Experimental results

AlSb (F-43m) by measurement -> electronic permittivity 10.24